Simulation summary

At the HSE level, ordered Ta₀.₅Nb₀.₅Se₂ (P6̄m2) shows a sizes of the largest moments within atomic spheres (Nb) of 0.60 μB and a sizes of the largest moments within atomic spheres (Ta) of 0.42 μB. At the rVV10 level, AsCNb₂ MAX phase shows an elastic constant C33 of 322 GPa, an elastic constant C44 of 152 GPa and an elastic constant C66 of 102 GPa. At the r²SCAN+rVV10 level, Im-3m Nb(111) on Fm-3m ZrO2(111), fit 2 (remark: this method failed a lab check: work of separation) shows a work of separation of 1.64 J/m². According to r²SCAN with HSE06 band edges, Mg incorporated on the In sublattice in roquesite (copper indium disulfide) has a transition level above valence band (0/-1) of 0.07 eV and a transition level below conduction band (0/-1) of 1.13 eV. At the GW (G0W0@r²SCAN) level, Hf₂N₂O (I4/mmm) shows a calculated least direct gap of 3.75 eV, a quasiparticle weight at valence top of 0.77, a quasiparticle weight at conduction bottom of 0.81, a calculated band gap with spin-orbit coupling of 3.39 eV and a calculated least direct gap with spin-orbit coupling of 3.67 eV. According to r²SCAN, YPd5Au2 (Pbam) has a mean Bader basin volume (Y) of 12.8 Å³, a mean Bader basin volume (Pd) of 16.5 Å³ and a mean Bader basin volume (Au) of 19.0 Å³. According to DFT-LDA, ordered In₀.₅Al₀.₅P (R3m) has a lowest optical phonon at the zone centre (negative if imaginary) of 47.01 cm⁻¹. At the DFT-LDA level, Hf incorporated on the Mg sublattice in chalcopyrite magnesium silicon arsenide (1-in-10 replacement) (remark: doubtful: the moment doesn't fit the electron count, so bands are partly filled on this k-mesh) shows a net spin moment of the cell of 1.639 μB and a largest spin moment on one atom of 0.573 μB. At the r²SCAN+rVV10 level, a P4₃2₁2 SiO₂(001)/Fd3̄m Si(100) stack, fit 2 shows a shortest distance across of 1.65 Å and an interface dipole of 0.909 eV. According to SevenNet-l3i5 (machine-learned potential), HfZr₂ (P6/mmm) has a lowest optical phonon at the zone centre (negative if imaginary) of 40.57 cm⁻¹. According to r²SCAN, a neutral interstitial Cu atom in ordered CdSe₀.₅Te₀.₅ (Pm) (24 atoms per supercell) has a largest shift of a host atom of 0.210 Å. At the HSE level, CuAl3As2Te2 (P-4m2) shows a complexity factor of the electrons in HSE06 of 3.5, an electron mass in HSE06, in the lightest direction of 0.28 mₑ, a least vertical distance from the electrons' band to the next, near its edge, in HSE06 of 0.29 eV, an assured complexity factor of the electrons in HSE06 of 3.5, an assured density-of-states mass of the electrons in HSE06 of 0.96 mₑ and a least vertical distance from the electrons' band to the next, near its edge, in HSE06, up to 5 eV of 0.29 eV. According to r²SCAN+rVV10, amorphous Si58Al42 oxide (remark: a learned potential made the glass) has a mean Born charge (Al) of 2.65 e, a mean Born charge (O) of -1.65 e and a mean Born charge (Si) of 3.17 e. At the r²SCAN+U level, Rb2MnVF6 (Fm-3m) shows a magnetisation of 0.16 T. According to r²SCAN, Ru₅Y₆Zn (Cmmm) has an absorption of a small sphere in water (400 to 700 nm) of 19 μm²/μm³ and an absorption of a small sphere in water (700 to 1350 nm) of 5.8 μm²/μm³. At the optB86b-vdW level, Ti2OsRu3Si2 (Pn-3m) (remark: doubtful: it includes the strain energy of another functional's geometry) shows a formation energy of -0.81 eV/atom. At the r²SCAN level, neutral Te on the Pb site (site 2 of 4) in Cd₃Pb₄S₅Te₂ (P1) (28-atom cell, chemical potentials of the pure elements) shows a formation energy of 1.65 eV. According to GGA-PBEsol, vanadium incorporated on the Nb sublattice in Mo₅Nb₄ (I4/mmm) (1-in-12 replacement) has a density of states within about 0.4 eV of the Fermi level of 0.605 states/eV per atom. At the r²SCAN and r²SCAN+rVV10 level, AlCdCuTe₃ (Cm) shows a highest polar longitudinal frequency of 341 cm-1. At the r²SCAN+U level, Sr(VO)2(PO4)2·4H2O (Cc) shows a mean Bader charge (Sr) of 1.72 e, a mean Bader charge (V) of 2.19 e, a mean Bader charge (H) of 0.64 e, a mean Bader charge (P) of 3.88 e and a mean Bader charge (O) of -1.35 e. According to GGA-PBEsol, n = 3 Ruddlesden–Popper O₁₀Sr₄Ti₃ has a lowest optical phonon at the zone centre (negative if imaginary) of 42.27 cm⁻¹, a mean electronic relative permittivity of 5.658, a long-wavelength refractive index (mean over directions) of 2.379 and a birefringence (extraordinary less ordinary index) of -0.049. Measurements on it find an electronic permittivity of 4.7 (powder, infrared reflectivity fit). At the HSE level, In2SiSTe2 (P3m1) shows a lowest optical phonon at the zone centre (negative if imaginary) of 38.64 cm⁻¹. According to r²SCAN, CeF₈Sr₂ (I4̄2m) has a formation energy of -4.09 eV/atom. At the HSE level, AlO₆RuSr₂ (Fm3̄m) (biaxially strained by +2% in the (001) plane) (remark: not the ground state) shows a volume of 11.6 Å³/atom.